DFT results

La2MgAl3 (space group P6_3/mmc) | DFT (r2SCAN) (remark: metallic, and in good metals electrons carry most of the heat) | B/G: 1.32 | compressional wave velocity: 5.28 km s⁻¹ | S-wave velocity V_S: 3.25 km s⁻¹ | average sound velocity: 3.58 km s⁻¹ | T_D: 372 K | κ_L,min: 0.80 W/m·K
FeSbS (space group P2_1/c), Cl substituting for S, under the most favorable growth conditions for the defect | r²SCAN with HSE06 band edges | defect formation energy at mid-gap: 1.56 eV
Ni3Rh2 (space group I4/mmm) | DFT (r2SCAN) | unscreened free-electron (Drude) plasma energy: 6.92 eV | minimum Drude plasma frequency over polarization directions: 6.10 eV | plasmonic FOM (−Re ε/Im ε) at 633 nm: 0.74 | opaque-surface solar absorptance α_sol: 25 % | luminous transmittance of a 10 nm thick film: 16 % | hyperbolic window width: 0.00 eV
Cu2CdTiS4 (space group I-42m) | hybrid DFT (HSE06) | conduction-band effective mass: 0.82 mₑ
ordered Ti2Ga0.5Al0.5 (space group P4/mmm) | DFT (r2SCAN) | Al 3p orbital occupancy per atom: 2.6 | occupied Al 3p band center relative to the Fermi level: -2.72 eV
(21-31)-oriented Ba8La15WO32 surface (space group R-3m) | DFT (r2SCAN) (remark: perhaps lowered by a distortion) | surface energy: 0.75 J m-2
RbHg2BSe4 (space group I222) | r²SCAN+rVV10 | formation energy from the elements: -0.49 eV per atom
CTGS (space group P321) | vdW-DF2 | calculated band gap E_g: 3.66 eV
ScPtCu (space group Cmcm) | DFT (PBEsol) | B_0: 147 GPa
C12H8Eu2N4O14 (space group C2/c) | r²SCAN+rVV10 | B/G: 1.88 | compressional wave velocity: 4.22 km s⁻¹ | S-wave velocity V_S: 2.36 km s⁻¹ | average sound velocity: 2.62 km s⁻¹ | T_D: 349 K | κ_L,min: 0.99 W/m·K
C18H12AuS12 (space group P-1) | r²SCAN+rVV10 | unscreened free-electron (Drude) plasma energy: 0.99 eV | minimum Drude plasma frequency over polarization directions: 0.54 eV | lowest volume plasmon energy E_p: 0.72 eV | width of the transparent window on the high-energy side of the plasmon: 0.16 eV | opaque-surface solar absorptance α_sol: 83 % | luminous transmittance of a 10 nm thick film: 89 %
NbW2Mo5 (space group I4/mmm), neutral W on the Nb site, 32 atoms per supercell, pure elements as reference | DFT (PBEsol) | energy of formation: 0.41 eV
Cu2HgSnSe3Te (space group Cm) | PET-MAD-S 1.6 (machine-learned potential) | formation energy from the elements: -0.29 eV per atom
Gd6MnSi2S14 (space group P3) | DFT (r2SCAN) | mean atoms-in-molecules (AIM) charge on Gd: 1.96 e | mean atoms-in-molecules (AIM) charge on Mn: 1.22 e | mean atoms-in-molecules (AIM) charge on Si: 2.72 e | mean atoms-in-molecules (AIM) charge on S: -1.32 e
La2Mg4PdAu (space group Amm2) | DFT (r2SCAN) | average Bader volume of La: 27.1 Å³ | average Bader volume of Mg: 13.3 Å³ | average Bader volume of Pd: 43.1 Å³ | average Bader volume of Au: 43.8 Å³
orthorhombic zirconium(IV) nitride | hybrid DFT (HSE06) | average volume per atom: 12.3 Å^3/atom; vs experiment: Zr3N4 (I-43d): volume = 10.94 Å³/atom (diffraction)
orthorhombic MoGe2 (100) on top of tetragonal TiAl (101) | r²SCAN+rVV10 | work of separation: 3.26 J m-2 | shortest film–substrate distance: 2.43 Å | contact potential difference Φ(film) − Φ(substrate): 0.499 eV
Al4SnO7 (space group Pmn2_1), Sn interstitial, under the most favorable growth conditions for the defect | r²SCAN with HSE06 band edges (remark: further charges may be stable) | formation energy at the VBM for charge state +2: -1.65 eV | formation energy at the VBM for charge state +1: 0.28 eV | formation energy at the VBM for charge state 0: 3.25 eV
lanthanum sulfide (space group Pnma) | PBE0 | T_D: 305 K; vs experiment: Debye temperature = 317 K (α)
CsY(SO4)2 (space group P-3) | DFT (r2SCAN) | energy above the hull (EAH): 10 meV per atom | cohesive energy of the solid: 5.05 eV per atom | theoretical density: 3.21 g/cm3
pyrite FeS2 (space group Pa-3) | vdW-DF-cx | C33: 439 GPa | C44: 121 GPa | C66: 121 GPa; vs experiment: C44 = 109.4 GPa (pyrite, single crystal, 298 K)
melt-quenched amorphous Hf0.75Nb0.25O2.12 | r²SCAN+rVV10 (remark: a learned potential made the glass) | mass per unit volume: 8.28 g/cm3
TiOs3Be8 (space group P3m1) | DFT (r2SCAN) | Be–Be nearest-neighbor distance: 2.12 Å | distance between the nearest osmium and beryllium atoms: 2.50 Å | distance between the nearest titanium and beryllium atoms: 2.56 Å
SrBiPaO2 (space group I4mm) | DFT (r2SCAN) | distance between the nearest protactinium and oxygen atoms: 2.22 Å | distance between the nearest strontium and oxygen atoms: 2.51 Å | distance between the nearest bismuth and protactinium atoms: 3.43 Å